Measured properties

According to lab measurements, ZnO (zincite, P63mc, 4 atoms per cell) has a volume of the conventional unit cell of 47.47 Å³.
In the laboratory, K2Sr(CrO4)2 (R-3m, hexagonal axes, Z = 3, 298 K, powder X-ray diffraction) shows a volume of the conventional unit cell of 587.1 Å³.